At the r2SCAN meta-GGA level, monoclinic Zr6AlGa2C3 (C2/m, monoclinic) shows a formation energy from the elements of -0.82 eV per atom.

At the DFT-LDA level, tetragonal Ca2Pd (I4/mmm, tetragonal) shows a formation energy from the elements of -0.50 eV per atom.

At the TM level, Hf3ZrS5Se3 (P3m1) (remark: doubtful: it includes the strain energy of another functional's geometry) shows a formation energy from the elements of -1.56 eV per atom.

According to r2SCAN meta-GGA, defect chalcopyrite HgGa2Se4 has a formation energy from the elements of -0.60 eV per atom.

At the r²SCAN+rVV10 level, MoP2 (P63/mmc) shows a formation energy from the elements of -0.53 eV per atom.

According to r2SCAN meta-GGA, tetragonal SrAu2Ga2 (I4/mmm, tetragonal) has a formation energy from the elements of -0.61 eV per atom.

According to r2SCAN meta-GGA, AlTiN2 (P4/mmm) has a formation energy from the elements of -1.52 eV per atom.

Measurements on Th3N4 (R-3m) find a formation enthalpy of -1315 kJ/mol, or -1.947 eV/atom (298 K). According to HSE06 hybrid DFT, rhombohedral Th3N4 (R-3m, rhombohedral) has a formation energy from the elements of -1.71 eV per atom.

According to r²SCAN+rVV10, Na2TlAcBr6 (R3) has a formation energy from the elements of -1.79 eV per atom.

At the PET-OMat-S (machine-learned potential) level, tetragonal Au2AgAl (P4/mmm, tetragonal) shows a formation energy from the elements of -0.26 eV per atom.

At the r2SCAN meta-GGA level, chalcopyrite ZnSnN2 shows a formation energy from the elements of -0.08 eV per atom.

At the DFT (PBEsol) level, BaMgCu2Al2 (P-3m1) shows a formation energy from the elements of -0.18 eV per atom.

At the HSE06 hybrid DFT level, tetragonal Nb8Pb (I4/mmm, tetragonal) shows a formation energy from the elements of 0.02 eV per atom.

According to r²SCAN+rVV10, rhombohedral GaGePo (R-3m, rhombohedral) has a formation energy from the elements of -0.15 eV per atom.

According to DFT-LDA, MnAu3Ga (P21/m) (spins ferromagnetic) (remark: doubtful: it includes the strain energy of another functional's geometry) has a formation energy from the elements of -0.03 eV per atom.

According to r2SCAN meta-GGA, rhombohedral Pd2NiSn4 (R-3m, rhombohedral) has a formation energy from the elements of -0.32 eV per atom.

According to HSE06 hybrid DFT, rhombohedral ScCrAs2 (R-3m, rhombohedral) (remark: doubtful: it includes the strain energy of another functional's geometry) has a formation energy from the elements of -0.95 eV per atom.

At the optPBE-vdW level, trigonal Hg3Zn5S6Se2 (P3m1, trigonal) shows a formation energy from the elements of -0.56 eV per atom.

At the r²SCAN+U level, tetragonal LaUO2Cl2 (P4mm, tetragonal) shows a formation energy from the elements of -3.26 eV per atom.

In the lab, Hf2Rh (Fd-3m) shows a formation enthalpy of -201 kJ/mol. At the HSE06 hybrid DFT level, Hf2Rh (I4/mcm) (remark: doubtful: it includes the strain energy of another functional's geometry) shows a formation energy from the elements of -0.66 eV per atom.

According to HSE06 hybrid DFT, trigonal Cu2SnP2 (P-3m1, trigonal) (remark: doubtful: it includes the strain energy of another functional's geometry) has a formation energy from the elements of 0.03 eV per atom.

At the r2SCAN meta-GGA level, rhombohedral Ca2YNi9 (R-3m, rhombohedral) shows a formation energy from the elements of -0.21 eV per atom.

According to r2SCAN meta-GGA, CsRuInH6 (P312) has a formation energy from the elements of -0.19 eV per atom.

According to r2SCAN meta-GGA, tetragonal Pt6TlSn (P4/mmm, tetragonal) has a formation energy from the elements of -0.24 eV per atom.

According to DFT (PBEsol), orthorhombic Cr4Fe2AlGa (Pmmn, orthorhombic) (m/n superlattice, m = 2, n = 2) has a formation energy from the elements of -0.11 eV per atom.

According to DFT-LDA, rhombohedral Sr3CaHf4Sb8 (R-3m, rhombohedral) (remark: doubtful: it includes the strain energy of another functional's geometry) has a formation energy from the elements of -0.79 eV per atom.

At the r2SCAN meta-GGA level, cubic TiRuNiAl (F-43m, cubic) shows a formation energy from the elements of -0.74 eV per atom.

According to r2SCAN meta-GGA, monoclinic Yb3YS6 (P21/m, monoclinic) has a formation energy from the elements of -2.11 eV per atom.

According to r2SCAN meta-GGA, orthorhombic Zr3Ti2C4N (Imm2, orthorhombic) has a formation energy from the elements of -1.21 eV per atom.

According to HSE06 hybrid DFT, orthorhombic Rb2TaCl3F (Immm, orthorhombic) has a formation energy from the elements of -1.49 eV per atom.

At the rev-vdW-DF2 level, SnTi2SSe5 (P3m1) shows a formation energy from the elements of -0.89 eV per atom.

At the r2SCAN meta-GGA level, triclinic MoCu3 (P-1, triclinic) shows a formation energy from the elements of 0.05 eV per atom.